Computed values

With DFT-r2SCAN, we obtain for La2Cu2O5 [C2/m] a magnetization M of 0.00 Bohr magnetons per atom.

With DFT-r2SCAN, we obtain for rhombohedral Ti6GaC [R-3] a magnetization of 0.099 T and a spin polarization at EF of 8 %.

Calculations on tetragonal Y2Ir4Ge3Si [P-4m2] with DFT-r2SCAN yield a real part of the relative permittivity at 633 nm of -0.29 and an ε2 at 633 nm of 16.

With DFT-r2SCAN, we obtain for AcAl2 [P6/mmm] a DOS at the Fermi level (SOC included) of 0.54 per eV per atom.

Calculations on a-Al–Si–Mg–O (22.5 at.% Al, 9.9 at.% Si, 7.1 at.% Mg and 60.6 at.% O) with r²SCAN+rVV10 (remark: a learned potential made the glass; this method failed its lab check; its conductivities tend to be low) yield a κAF(600 K) of 1.56 W/m-K.

Calculations on trigonal Hf(SeO4)2 [P-3m1] with r²SCAN+rVV10 yield a basal-plane hole effective mass of 5.4 m₀ and a hole effective mass along [001] of 6.3 m₀.

Calculations on monoclinic Tl4TiO4 [C2/m] with DFT-r2SCAN yield an E_f of -1.58 eV per atom.

Calculations on interstitial Li in O1-NiO2 [P-3m1] with DFT-HSE06 yield a (0/+1) charge transition level above the VBM of 2.40 eV and a (0/+1) charge transition level below the CBM of 0.09 eV.

Calculations on the rhombohedral Ba3Sc4O9 (01-12) surface [R-3] (a half layer of BaO termination above O, from the bulk band edges) with DFT-HSE06 yield a surface ionization energy of 5.02 eV.

Calculations on orthorhombic HfTi2AlN [Cmcm] with PET-OMat-S (machine-learned potential) yield a V/N of 14.9 Å^3/atom.

Calculations on hexagonal Ca2RhZn3 [P63/mmc] with DFT-r2SCAN yield a computed VBM–CBM gap of 0.00 eV.

With DFT-r2SCAN, we obtain for rhombohedral YCu8Ag3 [R3m] a lightness in the CIE L*a*b* color space of 81, a CIELAB a* of 3, a color parameter b* of 2 and a C* value in CIELAB color space of 3.

With r²SCAN+rVV10 with HSE06 band edges, we obtain for Ti(0001) on KCl(001) (rock salt structure) an n-type barrier height of 1.15 eV.

Calculations on monoclinic RbAgIrF6 [C2] with DFT-r2SCAN yield an Ir–F nearest-neighbor distance of 1.93 angstrom, an Ag–F nearest-neighbor distance of 2.40 angstrom and a Rb–F nearest-neighbor distance of 2.78 angstrom.

With r²SCAN with spin–orbit coupling, we obtain for holes in Sr4SnTe5 [I4/mmm] (remark: The undoped crystal's own electrons and holes change the coefficient by 10 μV/K or more up to 10¹⁸ per cm³ at 900 K, and the second set's often at heavier doping and lower temperature too. Those values hang on the gap, and on giving electrons and holes the same relaxation time. r2SCAN usually makes a gap too narrow. HSE06 gives these bands a gap of 1.07 eV) a thermoelectric power at 300 K and a carrier density of 1e+18 cm⁻³ of 393 μV K⁻¹, a thermoelectric power at 300 K and a carrier density of 1e+19 cm⁻³ of 196 μV K⁻¹, a thermoelectric power at 300 K and a carrier density of 1e+20 cm⁻³ of 41 μV K⁻¹ and a thermoelectric power at 300 K and a carrier density of 1e+21 cm⁻³ of 36 μV K⁻¹.

Calculations on triclinic C16H14O10 [P-1] with r²SCAN+rVV10 shifted to the HSE06 gap yield a static refractive index n(0) of 1.84, an electronic part of the relative permittivity (εel) of 3.38, an optical constant n at 589 nm of 1.93, an optical birefringence (λ → ∞) of 0.528, a double refraction for 589 nm light of 0.674 and an Abbe value of 11.

With r²SCAN+rVV10, we obtain for AlSiAsSe [P3m1] (at 600 K) a lattice heat conductivity of 13 W/m-K, a phonon thermal conductivity of the isotopically pure crystal of 13 W/m-K, a κ_lat (grain size 100 nm) of 7.5 W/m-K, a phononic thermal diffusivity of 7.8 mm²/s, a CV of 1.67 MJ/(m³ K) and a heat-capacity-weighted anharmonic linewidth (% of frequency) of 1.1.

Calculations on tetragonal SrPt2Ge2 [P4/nmm] with DFT-r2SCAN (remark: has imaginary modes; without LO-TO splitting) yield a top zone-centre optical mode of 209 cm-1.

With HSE06 with spin–orbit coupling, we obtain for p-type transport in monoclinic Ga3AsTe2Se [Cm] a peak τ-scaled power factor σS²/τ at 300 K under the constraint abs(S) ≥ 100 μV K⁻¹ of 4.5 ×10¹⁰ W/(m K² s).

Calculations on orthorhombic K2OsO2Br3Cl [Fmm2] with r²SCAN+D3(BJ)-ATM (remark: doubtful) yield a hole eff. mass (directional harmonic avg.) of 2.069 m₀.

Calculations on a-In–Mg–O (31.2 at.% In, 11 at.% Mg and 57.8 at.% O) with r²SCAN+rVV10 (remark: a learned potential made the glass) yield an average In Born effective charge Z* of 3.18 e, an average Mg Born effective charge Z* of 2.06 e and an average O Born effective charge Z* of -2.11 e.

With DFT-r2SCAN, we obtain for orthorhombic Pd2InGa5 [Immm] an absorption cross section per particle volume (C_abs/V) for a small sphere immersed in water, 400 to 700 nm of 11 μm²/μm³ and an absorption cross section per particle volume (C_abs/V) for a small sphere immersed in water, 700 to 1350 nm of 2.8 μm²/μm³.

With r²SCAN+U, we obtain for monoclinic TlInTiF6 [Cm] an average volume of thallium atoms by Bader partitioning of 27.9 Å³, an average volume of indium atoms by Bader partitioning of 26.2 Å³, an average volume of titanium atoms by Bader partitioning of 6.5 Å³ and an average volume of fluorine atoms by Bader partitioning of 14.5 Å³.

With r²SCAN+rVV10, we obtain for Cs2PbNp2Se6 [C2/m] a hull distance of 0.0 meV atom⁻¹, a cohesive energy Ec of 4.26 eV per atom and a theoretical density of 5.98 g/cm3.

Calculations on O′3-type Na3Co2SbO6 with r²SCAN+U yield an on-site magnetic moment m_Co of 2.62 μ_B. As measured, it has an ordered moment of 1.79 μB (for Co, 1.5 K, neutron powder diffraction).

Calculations on tetragonal Na2ZnSiTe4 [I-4] with r²SCAN+D4 yield a mean high-frequency relative permittivity of 5.859 and a long-wavelength refractive index n∞ averaged over polarisation directions of 2.420.

Calculations on conduction-band electrons in tetragonal Al2SbAs [I-42d] with HSE06 with spin–orbit coupling yield a peak τ-scaled power factor σS²/τ at 900 K under the constraint abs(S) ≥ 100 μV K⁻¹ of 57 ×10¹⁰ W/(m K² s).

With DFT-PBEsol, we obtain for trigonal GaBP2 [P3m1] (+1.5% isotropic strain within the (0001) plane) (remark: doubtful: the gap is so narrow that the bands may be crossed or inverted) a computed lowest direct bandgap of 0.325 eV.

With DFT-r2SCAN, we obtain for tetragonal Sr2AlO3H [I4mm] (P = 12 GPa) a lowest optical phonon frequency at Γ (imaginary shown as negative) of 149.7 cm-1, a mean high-frequency relative permittivity of 3.607, a long-wavelength refractive index n∞ averaged over polarisation directions of 1.899 and a double refraction (ne − no) of 0.034.

With r²SCAN shifted to the HSE06 gap, we obtain for triclinic Ba4Pd3O9 [P1] a direct-transition absorption onset at α = 1 × 10⁴ cm⁻¹ of 3.17 eV, a computed energy difference ΔE (absorption onset minus band gap) of 0.16 eV, a direct-transition absorption onset at α = 10 × 10⁴ cm⁻¹ of 3.55 eV, a direct optical absorption coefficient α at λ = 589 nm of 0.00 per μm and an ideal solar conversion efficiency of a 0.5 micron thick PV cell without phonon-assisted absorption of 2.8 %.

Calculations on orthorhombic ScPd2In3 [Pmc21] with DFT-r2SCAN yield an interband part of Im ε(ω) at a photon energy of 3 eV of 13 and an interband part of Im ε(ω) at a photon energy of 5 eV of 6.8.

With DFT-r2SCAN, we obtain for monoclinic MgAlO(PO4) [P21/c] a per-axis rms displacement of Mg atoms from equilibrium at 298 K of 0.079 angstrom, a per-axis rms displacement of Al atoms from equilibrium at 298 K of 0.069 angstrom, a per-axis rms displacement of P atoms from equilibrium at 298 K of 0.067 angstrom and a per-axis rms displacement of O atoms from equilibrium at 298 K of 0.091 angstrom.